DFT results

Be3Sb2P4 (P2221, no. 17); r2SCAN+rVV10; atomic volume 19.6 Å³ per atom
zirconium platinum germanide (ZrPtGe) (F-43m, no. 216), pressure: 1.5 GPa; PBEsol; atomic volume 19.0 Å³ per atom [experiment: ZrPtGe (Pnma) at ambient pressure: volume = 16.91 Å³/atom (295 K, diffraction)]